Computed values

| Crystal | Symmetry | Theory | Electron-phonon coupling constant | experimental value |
|---|---|---|---|---|
| In2AcLa5 | P4/mmm | linear response in PBEsol | 1.58 | - |
| TaBaO3 | Pm-3m | linear response in r2SCAN | 0.22 | - |
| CdAgLa | P-62m | linear response in PBEsol | 0.66 | - |
| IrCaSi3 | I4mm | linear response in PBEsol | 0.55 | electron–phonon coupling constant = 0.56 (noncentrosymmetric tetragonal, CeIrSi3 structure type, single crystal, by McMillan's formula, specific heat with McMillan inversion) |